Computed values

Experimentally, LiCaAlF6 (P-31c) has an optical gap of 11.07 eV (VUV absorption edge at 112 nm). When lithium calcium hexafluoroaluminate (LiCAF) is calculated with r2SCAN0, the r2SCAN0 band gap is 11.51 eV.